First-principles data

tetragonal sodium niobium oxide (P4/mbm) by HSE06 → calculated least direct gap 3.34 eV [measured: NaNbO3 (Pbcm): smallest direct gap 4.45 eV (295 K, spectroscopic ellipsometry)]